First-principles data

We ran a learned potential, harmonic, on a structure that the potential relaxed and DFT didn't on Ta2CoNiH4 (Amm2) (element: H) and found that its edge ratio ν$_{high}$/ν$_{low}$ of the lowest-lying vibrational band gap predicted by an ML potential (1 for a gapless spectrum) is 1.1, its vibrational zero-point energy calculated with a machine learning force field is 137.6 meV/atom, its vibrational contribution to the entropy at T = 298 K (ML potential) is 139.2 J/(mol K), its H phonon band center (MLIP) is 1318 cm-1 and its rms displacement of H along one axis at 298 K from a machine-learned potential is 0.123 Å.

When CsBiFe$_{2}$O$_{5}$ (P2/c, #13) is calculated with PET-OMat, harmonic (on a structure that the potential relaxed and DFT didn't), the edge ratio ν$_{high}$/ν$_{low}$ of the lowest-lying vibrational band gap predicted by an ML potential (1 for a gapless spectrum) is 1.09, the vibrational zero-point energy calculated with a machine learning force field is 50.3 meV/atom, the vibrational contribution to the entropy at T = 298 K (ML potential) is 241.2 J/(mol K) and the harmonic vibrational heat capacity at T = 298 K using a machine-learning force field (MLFF) is 189.0 J/(mol K).

When ilmenite-type MgTiO$_{3}$ is calculated with PET-OMAD-S (machine-learned potential), the lowest zone-center optical phonon frequency (negative if imaginary) is 214.1 cm-1, the direction-averaged CLTE at 300 K is 8.728 ppm/K, the Gruneisen gamma at 300 K is 1.438, the heat capacity C$_{p}$ at 300 K is 93.70 J/(mol K) and the absolute entropy at 298.15 K is 76.45 J/(mol K). Experiment gives MgTiO3 (R-3) a linear thermal expansion coefficient of 9.2 10⁻⁶/K (313 to 673 K, commercial dielectric ceramic grade), a heat capacity of 91.19 J/(mol K) (298 K) and a standard entropy of 74.52 J/(mol K) (298 K).

We ran a learned potential, harmonic, on a structure that the potential relaxed and DFT didn't on TlSrF$_{3}$ (P4/nmm, #129) and found that its edge ratio ν$_{high}$/ν$_{low}$ of the lowest-lying vibrational band gap predicted by an ML potential (1 for a gapless spectrum) is 1, its vibrational zero-point energy calculated with a machine learning force field is 34.3 meV/atom and its vibrational contribution to the entropy at T = 298 K (ML potential) is 166.0 J/(mol K).

When full-Heusler YPd$_{2}$Pb is calculated with DFT-PBEsol, the lowest zone-center optical phonon frequency (negative if imaginary) is 65.63 cm-1, the direction-averaged CLTE at 300 K is 20.65 ppm/K, the Gruneisen gamma at 300 K is 3.262, the heat capacity C$_{p}$ at 300 K is 105.16 J/(mol K) and the absolute entropy at 298.15 K is 196.20 J/(mol K).

We ran r²SCAN, harmonic on SmPdSn (Pnma) and found that its lattice vibrational entropy (r2SCAN, T = 298 K) is 130.5 J/(mol K), its lowest r2SCAN phonon frequency at zone-boundary points q = G/2 (negative if imaginary) is 42 cm-1, its highest zone-centre mode frequency from r²SCAN, neglecting LO–TO splitting is 187 cm-1, its ⟨ω$_{ph}$⟩ (r2SCAN) is 108 cm-1, its zero-point energy (ZPE) calculated with r2SCAN is 20.1 meV/atom and its r²SCAN minimum phonon frequency (negative if imaginary, otherwise set to 0) is 0 cm-1.

When NbMo (Pm$\bar{3}$m, #221) is calculated with PET-OMAD-S (machine-learned potential), the direction-averaged CLTE at 300 K is 6.517 ppm/K, the Gruneisen gamma at 300 K is 1.651, the heat capacity C$_{p}$ at 300 K is 47.22 J/(mol K) and the absolute entropy at 298.15 K is 61.08 J/(mol K).

We ran r²SCAN+rVV10, harmonic, at constant volume on PbGeF$_{8}$ (C2/m, #12) and found that its harmonic phonon specific heat C$_{ph}$ at 298 K using the r2SCAN functional is 203 J/(mol K).

We ran DFT-PBEsol on LuTl$_{3}$ (Pm$\bar{3}$m, #221) and found that its lowest zone-center optical phonon frequency (negative if imaginary) is 58.77 cm-1, its direction-averaged CLTE at 300 K is 21.74 ppm/K, its Gruneisen gamma at 300 K is 2.215, its heat capacity C$_{p}$ at 300 K is 104.56 J/(mol K) and its absolute entropy at 298.15 K is 221.84 J/(mol K).

When KLaO$_{2}$ (R$\bar{3}$m, #166) is calculated with PBEsol, harmonic, at constant volume, the constant-volume heat capacity at 298 K (PBEsol, harmonic approximation) is 90.0 J/(mol K).

We ran DFT-PBEsol on β-GaN and found that its direction-averaged CLTE at 300 K is 3.858 ppm/K, its Gruneisen gamma at 300 K is 0.840, its heat capacity C$_{p}$ at 300 K is 35.60 J/(mol K) and its absolute entropy at 298.15 K is 32.90 J/(mol K). In experiments on GaN (P63mc), the heat capacity is 35.16 J/(mol K) (300 K, handbook value) and the standard entropy is 36.4 J/(mol K) (at 298 K, by low-temperature heat-capacity calorimetry). In experiments on GaN (hexagonal, P63mc), the linear thermal expansion coefficient is 5.59 10⁻⁶/K.

We ran PBEsol+DMFT at 600 K with a fixed double counting on Ti$_{2}$SeS$_{2}$ (Immm, #71) (double counting: fixed, kelvin: 600) and found that its DMFT magnetic-ion character of the band-edge states (lesser of the two edge values, 0 if there is no gap or a broad band defines it) is 0.0 % and its electronic heat capacity coefficient by DMFT is 10.0 mJ/(mol K²).